Simulation summary

formula, space group, experiment, method, remark, enthalpy of formation [eV atom⁻¹]
Sn2SSe2Te, P3m1, -, DFT-HSE06, doubtful: it includes the strain energy of another functional's geometry, -0.28
NaAlSi, P-6m2, -, optB88-vdW, -, -0.06
GeSnO3, R3m, -, DFT-PBEsol, -, -1.42
Ti2ZnN MAX phase, -, -, DFT-r2SCAN, -, -1.14
β-disodium disulfide, -, "formation enthalpy = -398 kJ/mol (powder, 298.15 K, experimental value quoted from the National Bureau of Standards tables)", r2SCAN+D4, -, -1.01
In3Se2S, P3m1, -, MS-PBEl, doubtful: it includes the strain energy of another functional's geometry, -0.49
Rb4KH5, R-3m, -, PET-OMAD-S (machine-learned potential), -, -0.19
LaZn4, Cmcm, "formation enthalpy = -162 kJ/mol (powder, 298 K, solution calorimetry in liquid tin)", DFT-r2SCAN, -, -0.37
KNaMg2As2, P4mm, -, DFT-r2SCAN, -, -0.81
KInF3, R3, -, PET-MAD-S 1.6+D3(BJ) (machine-learned potential), -, -2.74
Mg2Rh5ZnP2, P4/mbm, -, DFT-r2SCAN, -, -0.74
BaPdCuGa, R3m, -, DFT-r2SCAN, -, -0.48
Ta2Nb6V, P-1, -, DFT-r2SCAN, -, 0.02
K2LiTiCl6, P-3m1, -, DFT-PBEsol, -, -1.86
ScAu5, C2/m, -, DFT-HSE06, doubtful: it includes the strain energy of another functional's geometry, -0.40
CsIn2PuI6, P1, -, r2SCAN+rVV10, -, -1.09
Sr2Pt4CuAl3, P-4m2, -, DFT-r2SCAN, -, -0.93
Na6I5Br, C2/m, -, r2SCAN+rVV10, -, -1.52
YIn3O6, R3, -, r2SCAN+rVV10, -, -2.38
Cu2InGaO4, P-3m1, -, DFT-r2SCAN, -, -1.36
C18H12N2O2Pt, P21/c, -, r2SCAN+rVV10, -, -0.08
Ti2Ni3, Cmcm, -, DFT-PBEsol, -, -0.44
Ca3Zn2P4, C2/m, -, MACE-MPA-0 (machine-learned potential), -, -0.87
orthorhombic potassium chlorate(VII), -, formation enthalpy = -0.74875 eV/atom (298 K), r2SCAN0, -, -0.70
HfNi5Pt6, Cmmm, -, DFT-r2SCAN, -, -0.39
ZrTaNbReS8, Cm, -, optB88-vdW, doubtful: it includes the strain energy of another functional's geometry, -1.26
HfZrPb, P4/nmm, -, DFT (LDA), doubtful: it includes the strain energy of another functional's geometry, -0.22
SnZn3Te4, P-43m, -, DFT-HSE06, -, -0.37
Ca2ZnP, Amm2, -, DFT-r2SCAN, -, -0.84
Ag2CuIn, I-4m2, -, DFT-r2SCAN, -, 0.03
La3In2, I4/mmm, -, r2SCAN+SOC, -, -0.48
AgPN2, I-42d, -, DFT-HSE06, -, -0.10